Calculated properties

r²SCAN+rVV10 predicts that Ac2NSBr (C2/m) has a S quadrupolar coupling magnitude of 3.47 MHz, a highest NQR transition frequency for S of 1.76 MHz, a Vzz(Br) of 7.18 ×10²¹ V/m², an electric field gradient asymmetry η at the bromine nucleus of 0.79, a Br quadrupolar coupling magnitude of 53.6 MHz and a highest NQR transition frequency for Br of 29.5 MHz.

r²SCAN+rVV10 gives RbKAu₄As₂ (I4̄) a K quadrupolar coupling magnitude of 1.89 MHz and a highest NQR transition frequency for K of 0.946 MHz.

r2SCAN meta-GGA gives LaNiAuAl₅ (Imm2) a Ni quadrupolar coupling magnitude of 5.07 MHz and a highest NQR transition frequency for Ni of 2.72 MHz.

r²SCAN+rVV10 gives BaSr₃Sb₃ (P2₁3) a Sb quadrupolar coupling magnitude of 62.3 MHz and a highest NQR transition frequency for Sb of 17.9 MHz.

r2SCAN meta-GGA gives RhInGe (P6̄2m) a Ge quadrupolar coupling magnitude of 12.1 MHz and a highest NQR transition frequency for Ge of 1.98 MHz.

r2SCAN meta-GGA predicts that NpHO (R3̄m) has a H quadrupolar coupling magnitude of 0.0091 MHz and a highest NQR transition frequency for H of 0.0084 MHz.

r2SCAN meta-GGA gives BiRuO₄ (P2₁/c) a Ru quadrupolar coupling magnitude of 44.3 MHz and a highest NQR transition frequency for Ru of 12.1 MHz.

In the lab, GaN (P63mc) shows a quadrupole coupling of 0.0241 MHz (for N, for ¹⁴N, at 296 K, on a film). r2SCAN meta-GGA gives GaN (P42/mnm) a N quadrupolar coupling magnitude of 0.219 MHz and a highest NQR transition frequency for N of 0.208 MHz.

r2SCAN meta-GGA predicts that Sc₂VIr₅B₂ (P4/mbm) has a V quadrupolar coupling magnitude of 1.11 MHz, a highest NQR transition frequency for V of 0.237 MHz and an electric field gradient asymmetry η at the boron nucleus of 0.65.

r2SCAN meta-GGA predicts that BaSrZnWO₆ (F4̄3m) has an O quadrupolar coupling magnitude of 1.58 MHz and a highest NQR transition frequency for O of 0.465 MHz.

r2SCAN meta-GGA predicts that Hf5ZrAl3 (P63/mcm) has an Al quadrupolar coupling magnitude of 2.49 MHz and a highest NQR transition frequency for Al of 0.725 MHz.

r2SCAN meta-GGA predicts that LaMnNiC2 (I-4m2) has a Mn quadrupolar coupling magnitude of 13.7 MHz, a highest NQR transition frequency for Mn of 4.10 MHz, a Vzz(Ni) of 2.35 ×10²¹ V/m², an electric field gradient asymmetry η at the nickel nucleus of 0.00, a Ni quadrupolar coupling magnitude of 9.19 MHz and a highest NQR transition frequency for Ni of 4.60 MHz.

r²SCAN+rVV10 predicts that CsSrPSe₄ (P2₁/m) has a Sr quadrupolar coupling magnitude of 24.4 MHz, a highest NQR transition frequency for Sr of 3.94 MHz, a Vzz(P) of 0.55 ×10²¹ V/m² and an electric field gradient asymmetry η at the phosphorus nucleus of 0.04.

r2SCAN meta-GGA gives TiRuAl (Cmcm) a Ru quadrupolar coupling magnitude of 6.98 MHz, a highest NQR transition frequency for Ru of 2.08 MHz, a Vzz(Al) of -0.66 ×10²¹ V/m², an electric field gradient asymmetry η at the aluminum nucleus of 0.25, an Al quadrupolar coupling magnitude of 2.35 MHz and a highest NQR transition frequency for Al of 0.697 MHz.

r2SCAN meta-GGA predicts that CrSbS2 (R-3m) has a Sb quadrupolar coupling magnitude of 357 MHz, a highest NQR transition frequency for Sb of 107 MHz, a Vzz(S) of 5.04 ×10²¹ V/m², an electric field gradient asymmetry η at the sulfur nucleus of 0.00, a S quadrupolar coupling magnitude of 8.46 MHz and a highest NQR transition frequency for S of 4.23 MHz.

r²SCAN+rVV10 gives La₃BiNTe (P2₁/m) a N quadrupolar coupling magnitude of 0.550 MHz, a highest NQR transition frequency for N of 0.465 MHz, a Vzz(Te) of -3.35 ×10²¹ V/m² and an electric field gradient asymmetry η at the tellurium nucleus of 0.43.

r2SCAN meta-GGA predicts that YbNiAl2 (Cmcm) has an Al quadrupolar coupling magnitude of 7.94 MHz and a highest NQR transition frequency for Al of 2.37 MHz.

r2SCAN meta-GGA gives LaRuPF (P4/nmm) a Ru quadrupolar coupling magnitude of 30.0 MHz, a highest NQR transition frequency for Ru of 8.99 MHz, a Vzz(P) of -1.95 ×10²¹ V/m², an electric field gradient asymmetry η at the phosphorus nucleus of 0.00, a Vzz(F) of 1.37 ×10²¹ V/m² and an electric field gradient asymmetry η at the fluorine nucleus of 0.00.

r2SCAN meta-GGA predicts that MgGeP (R3̄m) has a Ge quadrupolar coupling magnitude of 0.516 MHz, a highest NQR transition frequency for Ge of 0.086 MHz, a Vzz(P) of 8.19 ×10²¹ V/m² and an electric field gradient asymmetry η at the phosphorus nucleus of 0.00.

r2SCAN meta-GGA predicts that Sr2Ga2Sn3 (C2/m) has a Ga quadrupolar coupling magnitude of 18.6 MHz and a highest NQR transition frequency for Ga of 9.33 MHz.

r²SCAN+rVV10 predicts that RbMnP₂S₇ (C2) has a Mn quadrupolar coupling magnitude of 18.6 MHz, a highest NQR transition frequency for Mn of 5.57 MHz, a Vzz(P) of 3.38 ×10²¹ V/m² and an electric field gradient asymmetry η at the phosphorus nucleus of 0.59.

r²SCAN+U predicts that Mg₂VWO₆ (P2₁/c) has a V quadrupolar coupling magnitude of 7.05 MHz, a highest NQR transition frequency for V of 1.37 MHz, a Vzz(W) of 9.33 ×10²¹ V/m² and an electric field gradient asymmetry η at the tungsten nucleus of 0.71.

r2SCAN meta-GGA gives Ba2MgIn3Sn4 (P-4m2) a Mg quadrupolar coupling magnitude of 0.373 MHz and a highest NQR transition frequency for Mg of 0.112 MHz.

r²SCAN+rVV10 predicts that LiNb₂OTe₄Cl₁₀ (P1) has an O quadrupolar coupling magnitude of 0.898 MHz and a highest NQR transition frequency for O of 0.269 MHz.